formula  symmetry  system  theory  calculated band gap [eV]  measured
tetragonal Sr$_{2}$Ni$_{4}$Sb$_{3}$As  P-4m2  -  HSE06  0.0  -
Zn4Si  I4/m  on the lattice of Al4Si  BLYP  0.0  -
trigonal Cs$_{6}$Te$_{2}$S  P-31m  -  HSE06  2.1  -
orthorhombic TeSe  Fddd  -  HSE06  1.1  Se0.5Te0.5 (alloy, P3121): optical gap 0.75 eV (approximate, nominal composition, optical absorption)
orthorhombic CuMnSbS$_{4}$  Imma  -  HSE06  0.0  -
AuInAt4  I-4  -  HSE06  1.7  -
monoclinic LiV$_{3}$O$_{8}$ (lithium trivanadate)  P2$_{1}$/m  -  HSE06  3.0  -
C7H8AgN3O4  P-1  -  HSE06  2.5  -
orthorhombic CrMoAs$_{2}$ (0 1 0)  Pmc2$_{1}$  12.5-Å-thick slab  HSEsol  0.0  -
tetragonal Sc$_{5}$AuAl$_{4}$ (1 1 0)  P4/mmm  4.8-Å-thick slab  HSE06  0.0  -
Bi2TeSe2  R3m  -  GW (G₀W₀@r2SCAN)  0.8  Bi2TeSe2 (alloy, R-3m): band gap 0.25 eV (ARPES at 10-80 K)
tetragonal NaReF$_{8}$  P4/nmm  -  HSE06  3.6  -